Calculated properties

crystal, symmetry, case, functional, remark, result, observed
Rb₂Sr₂(CO₃)₃, I2₁3, -, r2SCAN, -, modulus of rigidity 20.4 GPa; Young's modulus 53.4 GPa; Poisson's ratio ν 0.31; crystal density 3.67 g cm⁻³; B 46.4 GPa; universal anisotropy 0.77, -
Ba4MnFeNbSbO12, P42mc, -, r2SCAN, -, maximum altermagnetic spin splitting 0.35 eV; mean altermagnetic spin-splitting energy ⟨ΔE⟩ 0.082 eV; E(lowest non-altermagnetic order) − E(lowest altermagnetic order) 8.4 meV per magnetic atom, -
wurtzite-stannite Cu₂CdGeS₄, Pmn2₁, lithium on the cadmium site (Li(Cd)), r2SCAN with HSE06 band edges, -, acceptor ionization energy (0/−1) 0.09 eV; (0/−1) thermodynamic transition level below the conduction band edge 1.59 eV, -
Sr3B2N4, Pm-3m, -, r2SCAN, -, electron DOS effective mass 0.40 m_0; conduction band effective density of states N_c at 300 K 6.3e+18 cm⁻³; gap to the next-higher conduction band 1.00 eV; m_h* 1.0 m_0; hole density-of-states effective mass 2.0 m_0; effective density of states in the valence band at 300 K 6.9e+19 cm⁻³, -
TaZn₂, Fd3̄m, -, "r2SCAN+rVV10, from the Fermi surface", -, ⟨ħω_p⟩ 4.17 eV, -
SrCa₅O₆, C2/m, native calcium interstitial (Caᵢ), r2SCAN with HSE06 band edges, further charges may be stable, (+2/+1) thermodynamic transition level above the valence band edge 5.06 eV; (+2/+1) thermodynamic transition level below the conduction band edge 0.13 eV; (+1/0) thermodynamic transition level above the valence band edge 5.16 eV; donor ionization energy (+1/0) 0.03 eV, -
SrPd₂SnSi, P4/nmm, -, r2SCAN, -, ρ_a(300 K) 25 μΩ·cm; resistivity ρ_c at T = 300 K 86 μΩ·cm, -
C₄H₆CoO₆, P2₁/c, -, r2SCAN+U+rVV10, -, bulk modulus 14 GPa, -
LiNpBr₄, Imma, -, r2SCAN+rVV10, -, energy above the convex hull 69 meV per atom; cohesion energy 3.89 eV/atom; crystal density 4.99 g cm⁻³; ΔH_f (incl. SOC) -1.768 eV/atom, -
PbCrO4, P21/c, -, r2SCAN, -, ε_s 25.5, static permittivity 9.6 (crocoite)
Cu₃SnSeS₃, Cm, -, r2SCAN, -, R(450 nm) 22 %; R(550 nm) 22 %; R(633 nm) 23 %; R(650 nm) 23 %, -
Sn₆SiO₈, F4̄3m, at a pressure of 10 GPa, MACE-MPA-0 (machine-learned potential), -, average volume per atom 15.4 Å³ per atom, Sn6SiO8 (P63mc) at ambient pressure: volume 18.77 Å³/atom (diffraction)
VO(SeO₃), P2₁/c, -, r2SCAN+U, -, number of electrons in occupied 3d states per V atom 3.0; band center ε_3d − E_VBM of occupied V states -3.23 eV; number of electrons in occupied 4p states per Se atom 2.0; band center ε_4p − E_VBM of occupied Se states -6.00 eV; number of electrons in occupied 2p states per O atom 4.7; band center ε_2p − E_VBM of occupied O states -3.87 eV, -
In₃AlO₆, R3̄, -, HSE06, -, calculated E_g^dir 3.49 eV, -
HfMoS₂Te₂, P3m1, -, PBEsol+DMFT, -, largest screened d-shell local moment in the paramagnetic phase 0.043 μB; largest equal-time local magnetic moment of any d shell 1.795 μB; quasi-particle mass in units of the bare band mass 1.012, -
Ti₈N₅(201) surface, P4̄m2, -, r2SCAN, -, surface energy γ 2.22 J/m², -
Sr₂FeAlO₆, Fm3̄m, -, r2SCAN+U, -, interband contribution to ε_2 at 3 eV 3.6; interband contribution to ε_2 at 5 eV 1.9, -
YRuIrSi₂, I4̄m2, -, PBEsol, -, ΔH_f -1.07 eV/atom, -
Ti₂Se, Pnma, at 300 kelvin, r2SCAN, -, median mean free path of heat carriers 43 nm; median velocity of the phonons responsible for heat conduction 3.2 km s⁻¹; median phonon scattering time for heat-carrying modes 13 ps, -
SrLaPd2Sb2, P-3m1, -, r2SCAN+rVV10, -, R(450 nm) 33 %; R(550 nm) 41 %; R(633 nm) 41 %; R(650 nm) 42 %, -
FrCuNiF₆, Imma, -, r2SCAN+U, -, spin polarization ratio at the Fermi level -100 %, -
MgV₃O₉, C2/c, -, r2SCAN, the magnetic order is undecided, largest local moment 0.32 μB; magnetization 0.06 T; energy of the lowest non-ferromagnetic order relative to the ferromagnetic state 2 meV per magnetic atom, -
Ta₄Nb₄Tc, I4/mmm, -, r2SCAN, -, number of electrons in occupied 5d states per Ta atom 3.9; centroid of the occupied Ta 5d PDOS (E_F = 0) -1.93 eV; number of electrons in occupied 4d states per Nb atom 4.3; centroid of the occupied Nb 4d PDOS (E_F = 0) -1.70 eV; number of electrons in occupied 4d states per Tc atom 6.1; centroid of the occupied Tc 4d PDOS (E_F = 0) -2.34 eV, -
Sc₂Ni₂Cd₃, Cmmm, -, r2SCAN, -, average volume per atom 18.3 Å³ per atom, -